{"compound": "Cs₂Se₃Ti", "space_group": "Cmcm", "method": "HSE06", "computed Eg (direct) [eV]": 1.75}
{"compound": "Na2CdS2", "space_group": "Iba2", "method": "r2SCAN", "mass density [g/cm³]": 3.08, "energy relative to competing phases [meV/atom]": 36, "cohesive energy Ec [eV atom⁻¹]": 2.91}
{"compound": "K3AuO", "space_group": "Pm-3m", "experiment": "volume = 28.78 Å³/atom (diffraction)", "method": "r2SCAN", "cell volume per atom [Å³/atom]": 28.6}
{"compound": "CHfNNb", "space_group": "P3m1", "method": "PET-MAD-S 1.6 (machine-learned potential)", "ΔEf [eV atom⁻¹]": -1.25}
{"compound": "CaMg2Au", "space_group": "Pnma", "method": "r2SCAN", "α_sol (flat surface) [%]": 24, "localised surface plasmon Q factor (−ε1/ε2) for 350 nm light": 1.46, "reflectance R at λ = 350 nm [%]": 63, "T_vis (daylight, 10 nm thick film) [%]": 33, "reflectance contrast between polarisations at 350 nm [points]": 8, "ratio of the second-largest to the largest principal plasma energy": 0.80}
{"compound": "spinel magnesium gallate", "method": "r2SCAN", "electron band mass [m_0]": 0.31}
{"compound": "Au₃NaTe₂", "space_group": "R3̄m", "method": "r2SCAN", "ΔEf [eV atom⁻¹]": -0.29}
{"compound": "LiRbTe", "space_group": "P6₃/mmc", "method": "HSE06", "ΔEf [eV atom⁻¹]": -1.15}
{"compound": "Ag₃Cu₂Fe₂Y₁₂", "space_group": "Immm", "method": "r2SCAN", "remark": "the magnetic order is undecided", "magnetic moment [μ_B/atom]": 0.00}
{"compound": "sodium tetrabromoaluminate", "space_group": "Cmcm", "method": "r2SCAN+rVV10", "cell volume per atom [Å³/atom]": 32.2}
{"compound": "AlB₄MoTc₃", "space_group": "Pmm2", "method": "HSE06", "computed energy band gap [eV]": 0.00}
{"compound": "barium magnesium carbonate", "space_group": "R3m", "experiment": "BaMg(CO3)2 (norsethite, R32): density = 3.838 g/cm³ (298 K, X-ray)", "method": "r2SCAN", "mass density [g/cm³]": 3.55, "energy relative to competing phases [meV/atom]": 54, "cohesive energy Ec [eV atom⁻¹]": 5.88}
{"compound": "Hg₂MgS₃", "space_group": "I4̄m2", "method": "PET-OMAD-S (machine-learned potential)", "bulk modulus B [GPa]": 57}
{"compound": "Na5LiS3", "space_group": "Imm2", "method": "PBEsol", "bulk modulus B [GPa]": 31}
{"compound": "Fe₂Ni₃Th", "space_group": "P6/mmm", "system": "double counting: fixed, kelvin: 600", "method": "PBEsol+DMFT at 600 K with a fixed double counting, paramagnetic", "DMFT gap in the paramagnetic phase [eV]": 0.0, "DFT+DMFT mass enhancement factor": 3.2, "DMFT Sommerfeld coefficient Cel/T per formula unit [mJ/(mol K²)]": 78.8, "DMFT long-time local moment along one axis in the paramagnetic state, maximum over sites [μ_B]": 2.0, "max. local √⟨m_z²⟩ (DMFT) [μ_B]": 2.40}
{"compound": "K2Ba2Pt", "space_group": "R-3m", "method": "r2SCAN", "ΔEf [eV atom⁻¹]": -0.43}
{"compound": "rhombohedral bismuth", "system": "2 GPa", "experiment": "Bi (R-3m) at ambient pressure: C44 = 11.23 GPa (single crystal, 298 K, adiabatic), Poisson's ratio = 0.33 (polycrystal, 295 K), longitudinal speed of sound = 2.18 km/s (bulk (plate) velocity), transverse speed of sound = 1.1 km/s (293 K, isotropic solid), Debye temperature = 120 K (approximate value)", "method": "PET-OMAD-S (machine-learned potential)", "elastic constant C44 [GPa]": 21.93, "Poisson's ratio (Voigt–Reuss–Hill average)": 0.344, "speed of sound (longitudinal, polycrystalline) [km/s]": 2.493, "vt (polycrystal) [km/s]": 1.217, "ΘD (elastic) [K]": 127.4}
{"compound": "tetragonal barium peroxide", "system": "7.5 GPa", "method": "PET-OMat-S+D3(BJ) (machine-learned potential)", "lattice thermal conductivity at room temperature, averaged over x, y and z [W/m·K]": 8.333, "phonon thermal conductivity κph in the plane normal to c at room temperature [W/m·K]": 8.889, "c-axis κ_lat at room temperature [W/m·K]": 7.221, "Tr(κL)/3 at room temperature with zero isotopic mass variance [W/m·K]": 8.373}
{"compound": "CsK2Bi", "space_group": "Fm-3m", "method": "PBEsol", "computed energy band gap [eV]": 0.46}
{"compound": "magnesium telluride", "space_group": "F4̄3m", "experiment": "MgTe (P63mc): volume = 32.42 Å³/atom (diffraction)", "method": "r2SCAN", "cell volume per atom [Å³/atom]": 33.8}
{"compound": "thorium dichloride", "space_group": "P3̄m1", "method": "r2SCAN, for the best-conducting or the mean polarisation", "Epl of the lowest plasmon mode (best-conducting or average polarization) [eV]": 2.53}
{"compound": "C₃Li₄N₄Zn₂", "space_group": "I4̄m2", "method": "r2SCAN", "mass density [g/cm³]": 2.72, "energy relative to competing phases [meV/atom]": 203, "cohesive energy Ec [eV atom⁻¹]": 4.33}
{"compound": "Mg3PN", "space_group": "P63/mmc", "method": "r2SCAN+rVV10", "magnetic moment [μ_B/atom]": 0.00}
{"compound": "Be₂CuNi₂Si", "space_group": "P3̄m1", "method": "PBEsol", "resistivity of a square wire of width 8 nm at room temperature [micro-ohm cm]": 15.7}
{"compound": "LiO₄VY", "space_group": "P4/nmm", "method": "r2SCAN+U", "maximum local magnetic moment [μ_B]": 0.72, "magnetisation μ0M [T]": 0.00, "energy advantage of parallel spin alignment over the best alternative arrangement [meV per magnetic atom]": -35}
{"compound": "Cs₃InSb₂", "space_group": "Ibam", "system": "temperature: 300", "method": "Boltzmann equation in PET-OMAD, on a structure that the potential relaxed and DFT didn't", "off-diagonal share of the lattice thermal conductivity at room temperature in an MLIP-based BTE calculation [%]": 21, "relative contribution of four-phonon processes to the scattering of heat-carrying modes at room temperature, from the Boltzmann transport equation with a machine-learned potential [%]": 16, "mean free path above which phonons carry half of the heat at room temperature (Boltzmann transport, machine-learned potential) [nm]": 8.6}
{"compound": "Ca₄H₂Tl₃", "space_group": "I4/mmm", "method": "r2SCAN+rVV10, from the Fermi surface", "average plasma frequency [eV]": 4.89}
{"compound": "F₆HfLiRb", "space_group": "Pnma", "method": "r2SCAN", "magnetic moment [μ_B/atom]": 0.00}
{"compound": "Hg₄SSe₂Te", "space_group": "P3m1", "system": "1/1 SL", "method": "MACE-MPA-0 (machine-learned potential)", "bulk modulus B [GPa]": 39}
{"compound": "beryllium nitride", "space_group": "Ia3̄", "experiment": "density = 2.7 g/cm³ (α, cubic, theoretical density)", "method": "r2SCAN", "mass density [g/cm³]": 2.74, "energy relative to competing phases [meV/atom]": -1212, "cohesive energy Ec [eV atom⁻¹]": 5.41}
{"compound": "spinel AlFeNiO₄", "space_group": "Imma", "experiment": "AlFeNiO4 (spinel, Fd-3m): density = 5 g/cm³ (X-ray)", "method": "r2SCAN+U", "mass density [g/cm³]": 4.91, "energy relative to competing phases [meV/atom]": 48}
{"compound": "TlPrI6", "space_group": "P2/m", "method": "r2SCAN+rVV10", "remark": "4f levels left out", "computed Eg (direct) [eV]": 1.74}